K3PS4 (Pnma, orthorhombic) | r2SCAN+rVV10 | S_vib(50 K) 36.0 J/(mol K) | S_vib(100 K) 100.8 J/(mol K) | S_vib(200 K) 199.2 J/(mol K) | S_vib(298 K) 268.0 J/(mol K) | S_vib(600 K) 399.2 J/(mol K) | S_vib(1000 K) 499.2 J/(mol K)
AuGaSe2 (P4_2/m, tetragonal) | r2SCAN+rVV10 | S_vib(50 K) 36.4 J/(mol K) | S_vib(100 K) 75.2 J/(mol K) | S_vib(200 K) 131.2 J/(mol K) | S_vib(298 K) 168.0 J/(mol K) | S_vib(600 K) 236.0 J/(mol K) | S_vib(1000 K) 286.8 J/(mol K)
YAg3Ti4O12 (Im-3, cubic) | r²SCAN | S_vib(50 K) 38 J/(mol K) | S_vib(100 K) 128 J/(mol K) | S_vib(200 K) 310 J/(mol K) | S_vib(298 K) 458 J/(mol K) | S_vib(600 K) 770 J/(mol K) | S_vib(1000 K) 1016 J/(mol K)
Sr7Bi3O2 (I4/mmm, tetragonal) | r2SCAN+rVV10 | S_vib(50 K) 90 J/(mol K) | S_vib(100 K) 220 J/(mol K) | S_vib(200 K) 395 J/(mol K) | S_vib(298 K) 506 J/(mol K) | S_vib(600 K) 712 J/(mol K) | S_vib(1000 K) 863 J/(mol K)
MgAl2SiN4 (I-42m, tetragonal) | r²SCAN | S_vib(50 K) 0.8 J/(mol K) | S_vib(100 K) 8.8 J/(mol K) | S_vib(200 K) 41.6 J/(mol K) | S_vib(298 K) 80.8 J/(mol K) | S_vib(600 K) 184.8 J/(mol K) | S_vib(1000 K) 277.6 J/(mol K)
CuNi2(PO4)2 (P2_1/c, monoclinic) | r2SCAN+U | S_vib(50 K) 10 J/(mol K) | S_vib(100 K) 46 J/(mol K) | S_vib(200 K) 131 J/(mol K) | S_vib(298 K) 208 J/(mol K) | S_vib(600 K) 385 J/(mol K) | S_vib(1000 K) 536 J/(mol K)
Na5Eu4Si4O16F (I-4) | r²SCAN | S_vib(50 K) 51 J/(mol K) | S_vib(100 K) 183 J/(mol K) | S_vib(200 K) 444 J/(mol K) | S_vib(298 K) 648 J/(mol K) | S_vib(600 K) 1089 J/(mol K) | S_vib(1000 K) 1449 J/(mol K)
chopinite Mg3(PO4)2 (P21/c) | r²SCAN | S_vib(50 K) 5 J/(mol K) | S_vib(100 K) 31 J/(mol K) | S_vib(200 K) 107 J/(mol K) | S_vib(298 K) 181 J/(mol K) | S_vib(600 K) 354 J/(mol K) | S_vib(1000 K) 504 J/(mol K); vs observed: standard entropy 189.2 J/(mol K) (298.15 K, adiabatic calorimetry)
NaNbO3 (R3c, rhombohedral) | r²SCAN | S_vib(50 K) 5.0 J/(mol K) | S_vib(100 K) 23.5 J/(mol K) | S_vib(200 K) 67.0 J/(mol K) | S_vib(298 K) 102.5 J/(mol K) | S_vib(600 K) 178.5 J/(mol K) | S_vib(1000 K) 239.5 J/(mol K); vs observed: NaNbO3 (rhombic, Pbcm): standard entropy 117 J/(mol K) (298 K)
C3H10Mn2N2Se2 (Cmc2_1, orthorhombic) | r2SCAN+rVV10 | S_vib(50 K) 38 J/(mol K) | S_vib(100 K) 101 J/(mol K) | S_vib(200 K) 200 J/(mol K) | S_vib(298 K) 274 J/(mol K) | S_vib(600 K) 448 J/(mol K) | S_vib(1000 K) 618 J/(mol K)
Bi2AlCrO6 (R3, rhombohedral) | r2SCAN+U | S_vib(50 K) 19 J/(mol K) | S_vib(100 K) 57 J/(mol K) | S_vib(200 K) 137 J/(mol K) | S_vib(298 K) 207 J/(mol K) | S_vib(600 K) 359 J/(mol K) | S_vib(1000 K) 481 J/(mol K)
Ca4IrO6 (R-3c, rhombohedral) | r²SCAN | S_vib(50 K) 11 J/(mol K) | S_vib(100 K) 52 J/(mol K) | S_vib(200 K) 148 J/(mol K) | S_vib(298 K) 231 J/(mol K) | S_vib(600 K) 403 J/(mol K) | S_vib(1000 K) 538 J/(mol K)
Cs2SeBr4 (I4/mmm) | r2SCAN+rVV10 | S_vib(50 K) 91.0 J/(mol K) | S_vib(100 K) 183.4 J/(mol K) | S_vib(200 K) 295.4 J/(mol K) | S_vib(298 K) 363.3 J/(mol K) | S_vib(600 K) 484.4 J/(mol K) | S_vib(1000 K) 573.3 J/(mol K)
CuSeF (C2/m, monoclinic) | r2SCAN+rVV10 | S_vib(50 K) 11.7 J/(mol K) | S_vib(100 K) 34.2 J/(mol K) | S_vib(200 K) 72.3 J/(mol K) | S_vib(298 K) 99.0 J/(mol K) | S_vib(600 K) 149.4 J/(mol K) | S_vib(1000 K) 187.2 J/(mol K)
BiNiIn2O6 (R3, rhombohedral) | r2SCAN+U | S_vib(50 K) 17 J/(mol K) | S_vib(100 K) 60 J/(mol K) | S_vib(200 K) 152 J/(mol K) | S_vib(298 K) 228 J/(mol K) | S_vib(600 K) 386 J/(mol K) | S_vib(1000 K) 509 J/(mol K)
RbCrSe2 (R3m, rhombohedral) | r²SCAN | S_vib(50 K) 18.0 J/(mol K) | S_vib(100 K) 54.8 J/(mol K) | S_vib(200 K) 111.2 J/(mol K) | S_vib(298 K) 148.0 J/(mol K) | S_vib(600 K) 216.0 J/(mol K) | S_vib(1000 K) 266.8 J/(mol K)
RbGaSbH (P3m1, trigonal) | r2SCAN+rVV10 | S_vib(50 K) 25.6 J/(mol K) | S_vib(100 K) 60.0 J/(mol K) | S_vib(200 K) 106.0 J/(mol K) | S_vib(298 K) 136.4 J/(mol K) | S_vib(600 K) 195.2 J/(mol K) | S_vib(1000 K) 242.8 J/(mol K)
trigonal Te (P3121) | r2SCAN+rVV10 | S_vib(50 K) 10.6 J/(mol K) | S_vib(100 K) 23.5 J/(mol K) | S_vib(200 K) 39.4 J/(mol K) | S_vib(298 K) 49.1 J/(mol K) | S_vib(600 K) 66.4 J/(mol K) | S_vib(1000 K) 79.1 J/(mol K); vs observed: standard entropy 49.9 J/(mol K) (Se type, 298 K)
PtSiS (Pca2_1, orthorhombic) | r²SCAN | S_vib(50 K) 4.2 J/(mol K) | S_vib(100 K) 17.1 J/(mol K) | S_vib(200 K) 45.9 J/(mol K) | S_vib(298 K) 69.3 J/(mol K) | S_vib(600 K) 117.3 J/(mol K) | S_vib(1000 K) 154.5 J/(mol K)
Ti3B4 (Immm) | r²SCAN | S_vib(50 K) 0.7 J/(mol K) | S_vib(100 K) 8.4 J/(mol K) | S_vib(200 K) 42.0 J/(mol K) | S_vib(298 K) 80.5 J/(mol K) | S_vib(600 K) 175.7 J/(mol K) | S_vib(1000 K) 258.3 J/(mol K)
ZnNiO2 (R-3m, rhombohedral) | r2SCAN+U | S_vib(50 K) 3.2 J/(mol K) | S_vib(100 K) 17.2 J/(mol K) | S_vib(200 K) 53.2 J/(mol K) | S_vib(298 K) 83.6 J/(mol K) | S_vib(600 K) 146.8 J/(mol K) | S_vib(1000 K) 196.4 J/(mol K)
In3Se4 (R-3m, rhombohedral) | r2SCAN+rVV10 | S_vib(50 K) 49.0 J/(mol K) | S_vib(100 K) 123.9 J/(mol K) | S_vib(200 K) 228.9 J/(mol K) | S_vib(298 K) 294.7 J/(mol K) | S_vib(600 K) 415.1 J/(mol K) | S_vib(1000 K) 504.0 J/(mol K)
TmP5 (P2_1/m, monoclinic) | r²SCAN | S_vib(50 K) 12.0 J/(mol K) | S_vib(100 K) 42.0 J/(mol K) | S_vib(200 K) 100.8 J/(mol K) | S_vib(298 K) 148.2 J/(mol K) | S_vib(600 K) 243.6 J/(mol K) | S_vib(1000 K) 317.4 J/(mol K)
K2C3O3N3H (Cmcm, orthorhombic) | r²SCAN | S_vib(50 K) 24 J/(mol K) | S_vib(100 K) 73 J/(mol K) | S_vib(200 K) 151 J/(mol K) | S_vib(298 K) 210 J/(mol K) | S_vib(600 K) 348 J/(mol K) | S_vib(1000 K) 474 J/(mol K)